Task: estimate the r²SCAN+rVV10 result for BiSeBr (Pnma).
Answer: mean atomic volume 29.8 Å^3/atom

Q: What does r²SCAN+rVV10 give for monoclinic TlCsO (C2/m)?
A: The mean atomic volume is 27.4 Å^3/atom.

Q: What does r²SCAN+rVV10 give for LuHBr2 (P63/mmc)?
A: The mean atomic volume is 20.9 Å^3/atom.

Experiment gives PtV3 (Pm-3n) a volume of 13.95 Å³/atom (diffraction).
Q: What does r2SCAN give for Cr3Si-type PtV3?
A: The mean atomic volume is 13.7 Å^3/atom.